Calculated properties

crystal, space group, case, theory, remark, result, experiment
BiMnO3, C2/c, -, r²SCAN+U, -, incompressibility 105 GPa, -
monoclinic C8H12O4S, P2_1, -, r²SCAN+rVV10, -, mean atomic volume 9 A^3/atom, -
orthorhombic Sr2Pd5Zn5, Pmmm, -, r²SCAN, -, unscreened free-carrier plasma energy ħω_p 4.62 eV; smallest principal value of unscreened ħω_p 3.53 eV; energy of the lowest plasmon mode 6.44 eV; localised surface plasmon Q factor (−ε_1/ε_2) for 633 nm light 0.84; solar absorptance of an opaque sample 33 %; luminous transmittance T_lum for a 10 nm thin film 37 %, -
rhombohedral Sc2MgAu4Ga, R-3m, -, r²SCAN, -, calculated SOC-corrected band gap 0.00 eV, -
tetragonal Sr2Pd4CuP3, P-4m2, -, r²SCAN, -, first-neighbor distance r(Pd–P) 2.40 Å; first-neighbor distance r(Pd–Cu) 2.47 Å; first-neighbor distance r(Sr–Cu) 3.22 Å, -
monoclinic Al5P2SbAs2, C2, -, GGA-PBEsol, doubtful, electron band mass 0.31 m_0, -
Magnéli phase Ti7O13, -, -, r²SCAN+U, -, ΔE_f -3.3 eV per atom, formation enthalpy = -6178 kJ/mol (298 K)
tetragonal BaGd2PdO5 (100) surface, P4/mbm, "outermost layer Gd, subsurface 2 O, from the bulk band edges", HSE, -, surface ionization energy 4.7 eV, -
Cs2Na2P2Se6, C2/m, -, r²SCAN+rVV10, -, first-neighbor distance r(P–Se) 2.19 Å; first-neighbor distance r(Na–Se) 2.85 Å; first-neighbor distance r(Cs–Se) 3.61 Å, -
InGaS3, Cmc21, -, r²SCAN+rVV10, -, incompressibility 40 GPa, -
cubic Y3ScO6, Ia-3, "Sc vacancy (V_Sc), in the growth limit that most favours this defect", r²SCAN with HSE06 band edges, -, ΔH_f (E_F = E_VBM + E_g/2) 2.26 eV, -
orthorhombic TiWRe, Cmcm, -, r²SCAN, -, ΔE_f -0.4 eV per atom, -
Th3P4-type La3Te4, -, -, BEEF-vdW, -, ΔE_f -1.6 eV per atom, -
orthorhombic V3O7, Pmmn, "Cl-on-O substitution (Cl_O) (site 1 of 3), site fraction 1/28", rVV10, -, calculated maximum gap around the Fermi energy 1.087 eV; calculated gap between the highest occupied and lowest unoccupied levels 0.000 eV, -
monoclinic Y2CuP2O, C2/m, -, r²SCAN, -, incompressibility 103 GPa, -
tetragonal MgPd6Bi, P4/mmm, -, r²SCAN, -, C11 223 GPa; C12 84.7 GPa; C13 129 GPa; C33 176 GPa; C44 64.3 GPa; C66 21.9 GPa, -
monoclinic Sr2ScWS3O3, Cm, -, r²SCAN, -, average distance from the Sr site to its first coordination shell 2.815 Å, -
β-SnB4O7, -, -, r²SCAN, -, first-neighbor distance r(B–O) 1.41 Å; first-neighbor distance r(Sn–O) 2.29 Å, -
SrFeTi(PO4)3, R3c, -, r²SCAN+U, -, calculated smallest direct gap 2.89 eV, -
β-In0.25Al0.75GaO3/β-Ga1.75Al0.25O3 interface (substrate: β-Ga1.75Al0.25O3(010)), -, -, a dielectric-dependent hybrid + spin-orbit coupling, this method failed a lab check: barrier for holes, hole barrier from the first layer into the second layer -0.024 eV, -
rhombohedral MgTi6Pd12, R-3, -, r²SCAN, -, net spin moment 0.0 μB per atom, -
L10 FePt, -, -, HSE06+D3, -, Fe spin magnetic moment m_s 3.46 μB; Pt spin magnetic moment m_s 0.35 μB, "ordered moment = 2.8 μB (for Fe, by neutron diffraction, on a bulk sample)"
ScSeBr, Pmmn, -, r²SCAN+rVV10, -, modulus of rigidity 20.7 GPa; Young's modulus E 50.1 GPa; Poisson's ratio (μ) 0.21; ρ 4.23 g cm⁻³; bulk modulus of elasticity 21.8 GPa; elastic anisotropy index Aᵁ 2.6, -
monoclinic Ag2I4BrCl, Pm, -, r²SCAN, -, hole eff. mass (directional harmonic avg.) 1.349 m_0, -